First ionization energy
- lutetium: 524 kJ/mol
- hafnium: 659 kJ/mol
- tantalum: 728 kJ/mol
- tungsten: 759 kJ/mol